Computed values

Er3CuSnS7 (P63), V on Sn's site | r2SCAN with HSE06 band edges | ZPL position for electron capture by a center of charge 0: 1.26 eV | Franck–Condon relaxation energy on electron trapping by the 0 charge state: 0.41 eV | avg. phonon energy (e⁻ capture at q = 0): 35 meV | Huang–Rhys factor S (lower bound, electron capture, q = 0): 11.6 | classical electron capture barrier for charge state 0: 0.44 eV | emission peak energy for radiative electron capture in charge state 0: 0.85 eV
Ca₂CuZn₂P₃ (P6₃/mmc) | r2SCAN meta-GGA | average frequency weighted by the Ca partial VDOS: 179 cm⁻¹ | average frequency weighted by the Cu partial VDOS: 150 cm⁻¹ | average frequency weighted by the Zn partial VDOS: 137 cm⁻¹ | average frequency weighted by the P partial VDOS: 267 cm⁻¹
Sr2NiIrO6 (P1) | r2SCAN+U | stiffness matrix element C44: 70.1 GPa | stiffness matrix element C55: 14.6 GPa | stiffness matrix element C66: 21.8 GPa | stiffness matrix element C14: -5.3 GPa | stiffness matrix element C15: 1.0 GPa | stiffness matrix element C16: -2.1 GPa
HfNb₃C₄ (Cmmm) | r2SCAN meta-GGA | absorptive part of the interband relative permittivity at 3 eV: 9.5 | absorptive part of the interband relative permittivity at 5 eV: 13
C₈H₆AgF₆N₄P (Fdd2) | r2SCAN+rVV10 | 2p-projected electron count per N site in the occupied bands: 3.5 | occupied N 2p band center relative to the valence band maximum: -4.70 eV | 1s-projected electron count per H site in the occupied bands: 0.7 | occupied H 1s band center relative to the valence band maximum: -6.52 eV | 2p-projected electron count per F site in the occupied bands: 5.6 | occupied F 2p band center relative to the valence band maximum: -5.15 eV
C18H15F4IrNO (P-1) | r2SCAN+rVV10 | ΔE_hull: 295 meV atom⁻¹ | cohesive energy (E_coh): 5.06 eV per atom | calculated density: 2.27 g/cm^3 | SOC-corrected formation energy: -0.246 eV per atom
Mo₅Ge₃(101) with a 1T'-MoTe₂(001) overlayer | r2SCAN+rVV10 | interface separation energy: 1.31 J/m² | minimum atom–atom distance between film and substrate: 2.65 Å | ΔΦ (MoTe₂ relative to Mo₅Ge₃): 0.292 eV
Hf₄RhIr₂ (R3̄m) | r2SCAN meta-GGA | reflection dip wavelength λ_dip: 440 nm | reflectance R(λ_dip): 36 %
Rb₂CrH₅ (P4/mmm), neutral H monovacancy (V_H) (2-fold site), 32 atoms/cell | DFT (PBEsol) (remark: not the ground state) | total spin magnetic moment of the cell: 13 μB | highest spin magnetic moment among all atomic sites: 2.476 μB
CeAc₂CrO₆ (Fm3̄m) | r2SCAN+U | mean Bader charge on cerium atoms: 1.98 e | mean Bader charge on chromium atoms: 1.87 e | mean Bader charge on actinium atoms: 2.24 e | mean Bader charge on oxygen atoms: -1.39 e
RbTlCaBr₆ (P3̄1c) | HSE06 hybrid DFT | theoretical band gap: 2.83 eV
Sr₅CaO₆ (C2/m), (010)-plane biaxial strain: -3% | HSE06 hybrid DFT | maximum distance from O to its first-shell neighbors: 2.617 Å | strain perpendicular to the (010) plane: 2.031 %
K₂PdCl₄ (P4/mmm) | r2SCAN with spin–orbit coupling | intrinsic Seebeck coefficient along the a axis at 900 K: -997 μV K⁻¹ | intrinsic Seebeck coefficient along the c axis at 900 K: 888 μV K⁻¹
NaInW₂O₈ (P2/c) | r2SCAN+rVV10 | mean atomic volume: 12.2 Å^3/atom [measured: volume 12.27 Å³/atom (diffraction)]
SrRhAsF (P4/nmm) | r2SCAN meta-GGA | calculated density: 6.41 g/cm^3
Si3N4 (P63/m), Li migration by the interstitial mechanism, β-phase, charge +1 | r2SCAN meta-GGA | E_mig along [0 0 1]: 0.03 eV
TaIrZn₂ (Pmmn), iridium-193 Mössbauer spectra | r2SCAN meta-GGA | iridium isomer shift referenced to metallic iridium: 1.54 mm/s
Ag₂GeSeS₂ (Cmc2₁) | r2SCAN meta-GGA | theoretical band gap: 0.80 eV
PdPt₁₄Cu (Amm2) | r2SCAN meta-GGA | 4d-projected electron count per Pd site in the occupied bands: 9.3 | band center ε_4d − E_F of occupied Pd states: -2.85 eV | 5d-projected electron count per Pt site in the occupied bands: 8.9 | band center ε_5d − E_F of occupied Pt states: -3.38 eV | 3d-projected electron count per Cu site in the occupied bands: 9.8 | band center ε_3d − E_F of occupied Cu states: -2.00 eV
C₇H₇Br₂N (P2₁/c) | HSE06 hybrid DFT | theoretical band gap: 4.41 eV
Fm-3m Cs2ZrCl6(111) on P-62m CaAgP(10-10) | r2SCAN+rVV10 | interface separation energy: 0.428 J/m² | minimum atom–atom distance between film and substrate: 2.86 Å | interface dipole potential step ΔV: -0.320 eV
Sc2HfS5 (Cmcm), electrons | HSE06 with spin–orbit coupling | thermoelectric power (TEP) at 900 K with doping of 1e+18 per cubic centimetre: -729 μV K⁻¹ | thermoelectric power (TEP) at 900 K with doping of 1e+19 per cubic centimetre: -531 μV K⁻¹ | thermoelectric power (TEP) at 900 K with doping of 1e+20 per cubic centimetre: -338 μV K⁻¹ | thermoelectric power (TEP) at 900 K with doping of 1e+21 per cubic centimetre: -171 μV K⁻¹
WN(101̄0) with a Ta₂Se₃(101̄) overlayer | r2SCAN+rVV10 | interface separation energy: 0.47 J/m² | minimum atom–atom distance between film and substrate: 3.15 Å | ΔΦ (Ta₂Se₃ relative to WN): -0.49 eV
La₁₂Co₆Zn (Im3̄) | r2SCAN meta-GGA | electron population outside the atomic regions per formula unit: 0.59
Ni₂AuSn₂ (P3m1), P = 12 GPa | HSE06 hybrid DFT | mean atomic volume: 15.6 Å^3/atom
Pb₈Zr₄Ti₃GeO₂₄ (I4mm) | r2SCANh | theoretical band gap: 3.36 eV
MgAgAuAl (F4̄3m) | r2SCAN meta-GGA | Ag 4d PDOS at E_F (states/eV/Ag atom): 0.037 | Au 5d PDOS at E_F (states/eV/Au atom): 0.059 | Al 3p PDOS at E_F (states/eV/Al atom): 0.39
MgCdZn₂Se₄ (I4̄2m), Zn monovacancy (V_Zn) | r2SCAN+rVV10 with HSE06 band edges (remark: further charges may be stable) | (2+/0) level relative to the valence band maximum: 0.36 eV | (2+/0) level's depth below the conduction band minimum: 2.08 eV | (−/2−) level relative to the valence band maximum: 1.24 eV | (−/2−) level's depth below the conduction band minimum: 1.20 eV
Sr₆Co₅O₁₅ (C2), temp. 300 K | r2SCAN+U | median heat-carrier speed in the most thermally conductive direction: 2.6 km s⁻¹ | median relaxation time of heat-carrying phonons along the highest-κ direction: 1.5 ps
SrLaFeSnO₆ (Pc) | r2SCAN+U | rms displacement of Fe along the a axis at 298 K: 0.063 Å | square root of the b-axis mean-square displacement of Fe at 298 K: 0.063 Å | root mean square atomic displacement (Fe, ∥ c, 298 K): 0.063 Å | rms displacement of Sn along the a axis at 298 K: 0.055 Å | square root of the b-axis mean-square displacement of Sn at 298 K: 0.055 Å | root mean square atomic displacement (Sn, ∥ c, 298 K): 0.055 Å
Y₂Pt₂Zn (Immm) | DFT (PBEsol) | mean atomic volume: 20.0 Å^3/atom
InSbS₃ (P2₁/m) | strained cells' stresses (r2SCAN+rVV10) | longitudinal elastic stiffness given to AMSET: 68 GPa